DFT results

| compound | space group | system | method | remark | result | expt. |
|---|---|---|---|---|---|---|
| zincblende zinc sulphide | F-43m, cubic | under biaxial strain of +1.2% in the (001) plane | GGA-PBEsol | doubtful | average in-plane stress (tensile positive) 0.867 GPa | - |
| ordered Na0.5Li0.5ZnSb | I-42d, tetragonal | - | r²SCAN | - | net magnetic moment μ 0.00 μ_B/atom | - |
| Pb3ZrTi2O9 | Pm, monoclinic | - | DFT-LDA | doubtful | hole eff. mass (directional harmonic avg.) 0.492 m_0 | - |
| Ca2RuO4 (dicalcium ruthenate) | Cmce, orthorhombic | - | r²SCAN | the magnetic order is undecided | maximum local moment m_max 1.10 Bohr magnetons; saturation magnetization 0.27 T; modulus of the electron spin polarization P(E_F) 100 %; magnetic energy difference ΔE = E_other − E_FM (lowest-energy other order) 1 meV per magnetic atom | Ca2RuO4 (S-Pbca (insulating)): ordered moment 1.3 μB (for Ru, neutron powder diffraction) |
| SrZnH | Pnma, orthorhombic | - | r²SCAN+rVV10, from the optical spectrum | - | free-carrier plasma energy 3.17 eV | - |
| Cs3Sb7 | R3m | - | HSEsol | - | calculated E_g^dir 1.85 eV; density 4.49 g/cm³ | - |
| SnPO3F (tin(II) monofluorophosphate) | Cc, monoclinic | - | GGA-PBEsol | - | average volume per atom 18.3 Å^3/atom | SnPO3F (P21/c): volume 14.88 Å³/atom (diffraction) |
| MoSiC2 | P-4m2 | - | DFT-LDA | - | basal-plane resistivity scaling figure of merit (ρ_0λ) 7.499 10⁻¹⁶ Ω m²; ρλ product along [001] 9.337 10⁻¹⁶ Ω m² | - |